DFT results

rutile titanium dioxide, interstitial F (F_i) diffusion, q = -1; DFT-HSE06 (remark: In r2SCAN a form with the displaced host atom further from the guest, or the host further rearranged, lies up to 0.2 eV below the lowest compact form; this method missed its lab check); ΔEm ([0 0 1] direction) 0.29 eV
Ag3 In1 (Pmm2, No. 25); DFT-r2SCAN; volume-normalized absorption cross section of a small nanosphere in water (400–700 nm) 18 μm²/μm³; volume-normalized absorption cross section of a small nanosphere in water (700–1350 nm) 2.4 μm²/μm³
Ge1 In2 Sn1 Te6 (P31m, No. 157); DFT (LDA) (remark: doubtful: the gap is so narrow that the bands may be crossed or inverted); calculated bandgap energy 0.10 eV
Ga3 Mg2 Pd1 (P6_3/mmc, No. 194); DFT-r2SCAN; C11 133 GPa; C12 71.5 GPa; C13 53.7 GPa; C33 175 GPa; C44 35.9 GPa
F1 H6 Na1 O6 Te1 (R3, No. 146); r2SCAN+rVV10; principal component of the electric field gradient at the sodium site 0.20 ×10²¹ V/m²; electric field gradient asymmetry η at the sodium nucleus 0.00; unsigned quadrupole coupling constant (QCC) of Na 0.507 MHz; highest zero-field quadrupole resonance frequency of the Na nuclei 0.254 MHz; principal component of the electric field gradient at the tellurium site -2.66 ×10²¹ V/m²; electric field gradient asymmetry η at the tellurium nucleus 0.00
Cr1 Mn1 O6 Y2 (P2_1/c, No. 14); r2SCAN+U (remark: without LO-TO splitting); top zone-centre optical mode 672 1/cm
Ge2 Ir1 La1 Ni1 (I-4m2, No. 119); DFT-r2SCAN; avg. Bader charge (La) 1.55 e; avg. Bader charge (Ni) -0.08 e; avg. Bader charge (Ir) -1.07 e; avg. Bader charge (Ge) -0.20 e
Bi2 Pd8 Zn1 (C2/m, No. 12); DFT-r2SCAN; unsigned quadrupole coupling constant (QCC) of Bi 169 MHz; highest zero-field quadrupole resonance frequency of the Bi nuclei 28.1 MHz
Ga1 In3 P2 Sb2 (C2/m, No. 12); DFT-r2SCAN; softest optical mode frequency at q = 0 (negative if unstable) -68.44 1/cm
Au5Zn4Ge (P4/mmm); DFT-r2SCAN; volumetric mass density 13.6 g/cc
Al2 Mg1 S2 Se2 (R-3m, No. 166); a hybrid's calculation of manganese's light (HSE06 ΔSCF on r2SCAN+U's structure, scaled to measurement); photon energy of Mn(II) emission 1.671 eV
Pd9AuBi2 (P4/mmm); DFT-r2SCAN; real permittivity ε′ at 633 nm -7.8; ε2 at 633 nm 29
Al1 As3 Si1 (Pnma, No. 62); DFT-r2SCAN; mh* along a 0.24 m0; mh* (∥ c) 0.27 m0; effective mass of holes in the b direction 1.4 m0
Al4 Ce1 Rh1 Si2 (P4/mmm, No. 123); DFT-r2SCAN; heat of formation -0.67 eV per atom
Cd1 Cl1 S2 Sb1 (Pnma, No. 62); DFT-r2SCAN; effective mass of holes in the b direction 2.1 m0; mh* (∥ c) 2.7 m0; mh* along a 3.2 m0
Cu2Au2Ga (Cmc21); DFT-r2SCAN; unscreened intraband plasma energy 6.05 eV; lowest bare plasma energy over all polarisations 4.83 eV; −ε1/ε2 at 633 nm 0.63; solar absorptance at zero transmittance 28 %; daylight transmission at 10 nm thickness 24 %; bandwidth of hyperbolic dispersion 0.00 eV
Ag3 P11 (Cm, No. 8), C replacing P, 4b site (0.33, 0.28, 0.27), under growth conditions most favorable to the defect; r2SCAN with HSE06 band edges; formation energy (charge 0, Fermi level at VBM) 2.10 eV; formation energy (charge -1, Fermi level at VBM) 2.15 eV
Si7 Sn1 (P-4m2, No. 115), (001)-plane biaxial strain: +1.2%; PBE0; calculated bandgap energy 1.54 eV
RbInI2 (C2/c); DFT-HSE06; calculated bandgap energy 2.78 eV
Br4 Cl3 Rb3 Sn2 (Imm2, No. 44); r2SCAN+rVV10; energy above the convex hull 64 meV atom⁻¹; cohesive energy per atom 3.15 eV per atom; volumetric mass density 3.47 g/cc; ΔHf (incl. SOC) -1.536 eV per atom
Co2 Hf3 Zn3 (P-62m, No. 189); DFT-r2SCAN; magnetic ordering temperature in the mean-field approximation 348 K; highest magnon speed 78 km s⁻¹
Hf2 N1 Sc1 (R3m, No. 160), (0001) surface plane; DFT-r2SCAN; E_surf 1.80 J/m2
Al2 C1 Ge2 Y2 (I4/mmm, No. 139); DFT-r2SCAN; interband contribution to ε2 at 0.5 eV 21; interband contribution to ε2 at 0.75 eV 21; interband contribution to ε2 at 1 eV 24; interband contribution to ε2 at 1.25 eV 23; interband contribution to ε2 at 1.5 eV 23; interband contribution to ε2 at 2 eV 26
NiPtF6 (R-3), (01-12) surface; DFT-r2SCAN; valence band maximum below the vacuum level 8.50 eV
WMo2S2Se2Te2 (P3m1), P3m1 order with 0% unlike pairs; r2SCAN+rVV10; average volume per atom 21.9 Å³ per atom
La4 Pd1 Zn1 (P4/mcc, No. 124), (101) surface plane, slab thickness = 4.7 Å; DFT-PBEsol; calculated bandgap energy 0.00 eV
Cs2 F6 Na1 Ti1 (C2/m, No. 12); r2SCAN+U; spacing between the uppermost valence band and the next one of like spin 0.00 eV
As1 Ge3 Ir4 La2 (P-4m2, No. 115); DFT-r2SCAN; average QTAIM atomic volume of La 20.2 Å3; average QTAIM atomic volume of Ir 21.7 Å3; average QTAIM atomic volume of Ge 14.7 Å3; average QTAIM atomic volume of As 16.0 Å3
Cu2 Sn1 Ti1 (Pmmn, No. 59); DFT-r2SCAN; Fermi-level DOS projected onto Cu 3d orbitals (per eV per Cu atom) 0.11; Fermi-level DOS projected onto Ti 3d orbitals (per eV per Ti atom) 1.64; Fermi-level DOS projected onto Sn 5s orbitals (per eV per Sn atom) 0.014; Fermi-level DOS projected onto Sn 5p orbitals (per eV per Sn atom) 0.18
Ga1 S6 Y3 (Cmc2_1, No. 36), S vacancy defect, 8b site (0.16, 0.03, 0.29), under growth conditions most favorable to the defect; r2SCAN with HSE06 band edges (remark: further charges may be stable); formation energy (charge +2, Fermi level at VBM) -1.95 eV; formation energy (charge +1, Fermi level at VBM) 0.50 eV; formation energy (charge 0, Fermi level at VBM) 3.31 eV
Be1 Cd1 Se2 (Pmc2_1, No. 26); DFT-r2SCAN; mean on-site force constant Φii of Cd 96 N/m; mean on-site force constant Φii of Be 99 N/m; mean on-site force constant Φii of Se 134 N/m
Ni7 P2 Zn1 (I4/mmm, No. 139); DFT-r2SCAN; interband contribution to ε2 at 3 eV 11; interband contribution to ε2 at 5 eV 5.2